First-principles data

When B11 ZrAg (space group P4/nmm) (at 3 GPa) is calculated with r²SCAN, the volume is 19.5 Å³ per atom. Experiment gives ZrAg (P4/nmm) at ambient pressure a volume of 19.85 Å³/atom (diffraction). When hexagonal LaNi2H6 (space group P6/mmm, hexagonal) is calculated with r²SCAN, the volume is 8.4 Å³ per atom. We ran r2SCAN+rVV10 on BaAg2S2 (space group P-3m1) and found that its volume is 23.6 Å³ per atom. Measurements on BaAg2S2 (P-3m1) find a volume of 23.97 Å³/atom (diffraction). We ran GGA-PBE on D022 VAl3 (uniaxial strain ∥ [110]: -2.4%) and found that its volume is 14.4 Å³ per atom. When orthorhombic TaTeSe (space group Pmma, orthorhombic) is calculated with r2SCAN+D4, the volume is 25.2 Å³ per atom. When CoW2 (space group Fm-3m) is calculated with PET-OMat-S (machine-learned potential), the volume is 15.9 Å³ per atom. We ran GGA-PBEsol on rhombohedral PbHgO2 (space group R-3m, rhombohedral) and found that its volume is 20.4 Å³ per atom. When ScOCl (space group R-3m) is calculated with rev-vdW-DF2, the volume is 16.3 Å³ per atom. When triclinic Li3PH(BH4) (space group P1, triclinic) is calculated with r2SCAN+rVV10, the volume is 10.4 Å³ per atom. When Ti (space group P6/mmm) is calculated with GGA-PBEsol, the volume is 16.5 Å³ per atom. Measurements on Ti (P63/mmc) find a volume of 17.64 Å³/atom (diffraction). We ran vdW-DF-cx on rhombohedral Ca3O(OH)4 (space group R-3m, rhombohedral) and found that its volume is 11.0 Å³ per atom. We ran r²SCAN on monoclinic MnFe5N2 (space group C2, monoclinic) and found that its volume is 10.8 Å³ per atom. We ran r2SCAN+rVV10 on monoclinic Hg2MoO4·H2O (space group C2/c, monoclinic) and found that its volume is 14.8 Å³ per atom. When tetragonal Ba3Yb2O5Cl2 (space group I4/mmm, tetragonal) is calculated with r2SCAN+rVV10, the volume is 19.4 Å³ per atom. When rhombohedral Mo5Si2N8 (space group R3m, rhombohedral) is calculated with r²SCAN, the volume is 10.3 Å³ per atom. We ran r²SCAN on tetragonal Cu2TlSb2 (space group I4/mmm, tetragonal) and found that its volume is 23.0 Å³ per atom.